Q: What does HSE06 give for LaLi2NaP2 in P-3m1, trigonal?
A: The lattice parameter along the a axis is 4.309 Å, the c is 7.090 Å, the volumetric mass density is 3.462 g/cm³ and the average nearest-neighbor distance ⟨d_NN⟩ is 2.680 Å.

Q: What does r2SCAN give for ordered Mg1.5Zn0.5SnO4 in R-3m, rhombohedral?
A: The calculated min. direct gap is 1.933 eV.

Q: What does r2SCAN+rVV10 give for Ag2SnTe4Zn in I-4, tetragonal?
A: The Bader partial charge averaged over Ag sites is 0.14 e, the Bader partial charge averaged over Zn sites is 0.58 e, the Bader partial charge averaged over Sn sites is 0.81 e and the Bader partial charge averaged over Te sites is -0.42 e.

Q: What does r2SCAN give for H2Li2Pt in Immm, orthorhombic?
A: The calculated E_g^SOC is 0.00 eV.

Q: What does r2SCAN with HSE06 band edges give for Cl substituting for O in ErNaO2 in C2/c, monoclinic (at (0.21, 0.44, 0.21), Wyckoff 8f) (remark: further charges may be stable)?
A: The PL band width W(300 K) for hole capture by the 0 state is 0.60 eV.

Task: estimate the HSE06 result for substitutional Mg on the Ga site at the As-terminated Al(001)/GaAs(001) interface (1.56 × 10¹⁴ atoms per square centimeter) (remark: an idealized interface; the same calculation in r2SCAN failed its lab check on Si and Ge).
Answer: ΔΦ_Bn (doped − undoped) 0.55 eV

Q: What does r2SCAN give for F4MgPd in Cmmm, orthorhombic?
A: The volume is 12.5 Å³ per atom.

Q: What does PBEsol give for MgSc2S4 in Fd-3m (-1.5% uniaxial strain along [001]) (remark: without LO-TO splitting)?
A: The highest optical phonon frequency at Γ is 365 cm-1.

Task: estimate the r2SCAN result for Ag8InSn2 in C2/m, monoclinic.
Answer: 5s-projected electron count per Sn site in the occupied bands 1.7, Sn 5s-band center vs. E_F (occupied states) -7.46 eV, 5p-projected electron count per Sn site in the occupied bands 3.1 and Sn 5p-band center vs. E_F (occupied states) -3.04 eV

Task: estimate the r2SCAN result for CaY2Au2 in P4/mbm.
Answer: abs. cross section per particle volume (small sphere in water, 400–700 nm) 38 μm²/μm³ and abs. cross section per particle volume (small sphere in water, 700–1350 nm) 5.9 μm²/μm³

Q: What does MACE-MPA-0 (machine-learned potential) give for Ge4NiRu3 in Pm, monoclinic?
A: The bulk modulus B is 150 GPa.

Task: estimate the HSE12 result for Ag2GeHgSe3Te in Cm, monoclinic.
Answer: calculated min. direct gap 0.769 eV and harmonic average of the effective mass of holes over crystal directions 0.223 m0

Task: estimate the r2SCAN with HSE06 band edges result for N substituting for O in O10Si3SrY2 in P-1, triclinic (Wyck. 2i, x/a = 0.24, y/b = 0.89, z/c = 0.49).
Answer: PL band width W(300 K) for electron capture by the 0 state 0.84 eV

Task: estimate the r2SCAN result for CsF5Hg in Imma, orthorhombic.
Answer: N(E_F) with SOC 0.36 per eV per atom

Task: estimate the r2SCAN result for Al2CoFe2Hf2Ir in P-4m2, tetragonal.
Answer: magnitude of the Co quadrupole coupling constant 3.04 MHz, highest nuclear quadrupole resonance frequency of cobalt 0.652 MHz, electric field gradient V_zz at Al 0.29 ×10²¹ V/m², electric field gradient asymmetry η at the aluminum nucleus 0.88, magnitude of the Al quadrupole coupling constant 1.02 MHz and highest nuclear quadrupole resonance frequency of aluminum 0.276 MHz

Task: estimate the r2SCAN result for Al3Pt12Sb in P4/mmm, tetragonal.
Answer: R(450 nm) 61 %, R(550 nm) 61 %, R(633 nm) 62 % and R(650 nm) 62 %

Task: estimate the r2SCAN result for Cl substituting for N in a-Si40N40O20 (at.%) (site-averaged, electron reservoir at the VBM and atomic reservoirs of Cl2 and N2 molecules) (remark: the same calculation in HSE06 failed its lab check in oxides; a learned potential made the glass; a lower structure may be missing).
Answer: formation energy of the +2 charge state 0.90 eV, formation energy of the +1 charge state 2.30 eV and formation energy of the 0 charge state 3.53 eV

Q: What does r2SCAN+rVV10 give for C38H34N6 in P-1, triclinic?
A: The m*_h (18° off [01−1]) is 0.61 m0 and the m*_h (18° off [1−10]) is 21 m0.

Q: What does r2SCAN give for hafnon (HfO4Si) (remark: without LO-TO splitting)?
A: The highest optical phonon frequency at Γ is 1026 cm-1.
In experiments on HfO4Si (I41/amd), the highest zone-centre phonon is 1022 cm⁻¹ (powder, Raman spectroscopy).

Task: estimate the r2SCAN result for Ag2Au4Pd in Cmmm, orthorhombic.
Answer: CIE 1976 lightness 84, colour parameter a* 0.00, colour coordinate b* 10 and metric chroma C*_ab 10

Task: estimate the r2SCAN result for AlCa3Si3 in C2/m, monoclinic.
Answer: unscreened Drude plasma energy 1.62 eV, lowest of the three principal unscreened plasma energies 1.30 eV, lowest plasmon energy 13.88 eV, solar absorptance of an opaque sample 54 %, T_lum (film thickness 10 nm) 27 % and hyperbolic bandwidth 0.00 eV

Task: estimate the r2SCAN with spin–orbit coupling result for Ag2CsI4Tl in I222, orthorhombic.
Answer: r2SCAN-calculated gap including spin-orbit effects 2.48 eV

Q: What does r2SCAN give for IO7VZn2 in Pc, monoclinic?
A: The distance between the nearest vanadium and oxygen atoms is 1.67 Å, the distance between the nearest iodine and oxygen atoms is 1.82 Å and the distance between the nearest zinc and oxygen atoms is 1.98 Å.

Task: estimate the r2SCAN+rVV10 with HSE06 band edges result for a Te monovacancy in defect chalcopyrite Al2CdTe4 (optimal growth conditions for forming the defect).
Answer: formation energy (E_F = E_g/2) 1.94 eV

Task: estimate the r2SCAN+U result for CrF6In2Zn in I4/mmm, tetragonal.
Answer: 3d-projected electron count per Cr site in the occupied bands 4.3, band center ε_3d − E_VBM of occupied Cr states -1.74 eV, 2p-projected electron count per F site in the occupied bands 5.7 and band center ε_2p − E_VBM of occupied F states -5.76 eV

Task: estimate the r2SCAN+U result for Ba4La2Cu2O9 in P-4n2.
Answer: magnitude of the La quadrupole coupling constant 33.0 MHz, highest nuclear quadrupole resonance frequency of lanthanum 7.07 MHz, electric field gradient V_zz at Cu -8.85 ×10²¹ V/m², electric field gradient asymmetry η at the copper nucleus 0.07, magnitude of the Cu quadrupole coupling constant 47.1 MHz and highest nuclear quadrupole resonance frequency of copper 23.5 MHz

Task: estimate the HSE06 result for ordered Na0.5Li1.5BF5 in C2/m, monoclinic (under biaxial strain of +1% in the (001) plane).
Answer: volume 11.2 Å³ per atom

Task: estimate the r2SCAN result for Au3Ba2PdSn4 in P-4m2, tetragonal.
Answer: volume 25.9 Å³ per atom

Q: What does r2SCAN+U give for Cs2F6V in Immm, orthorhombic?
A: The pressure derivative of the band gap is -17.3 meV/GPa, the calculated volumetric deformation potential of the energy gap is 0.31 eV, the calculated a_V (lowest direct gap) is 0.23 eV, the d(log moment)/d(log volume) is 0.01 and the bulk modulus is 17.9 GPa.

Task: estimate the r2SCAN with HSE06 band edges result for Ca substituting for K in β-BH4K (host decomposition products as atomic reservoirs) (remark: further charges may be stable).
Answer: E_form at the VBM (q = +1) -3.41 eV and E_form at the VBM (q = 0) 2.43 eV

Q: What does r2SCAN+U+rVV10 shifted to the HSE06 gap give for ordered Cs0.5K0.5FeI4 in C2/m, monoclinic?
A: The calculated onset–gap separation (E_onset − E_gap) is 0.13 eV, the photon energy hν at the 10 per micron onset of direct absorption is 2.53 eV, the linear absorption coefficient (direct transitions, 589 nm) is 0.00 per μm and the ideal solar cell efficiency for a 0.5 μm thick absorber with direct absorption only is 15.3 %.

Task: estimate the r2SCAN+D3(BJ) result for a 2D sheet of HfS8SnV2 in Pm, monoclinic (2 monolayers).
Answer: electronic DOS in a window of about ±0.2 eV centered on the Fermi energy 0.316 states/eV per atom, spin polarization near E_F 93.27 % and maximum spin magnetic moment on a single atom 1.238 μ_B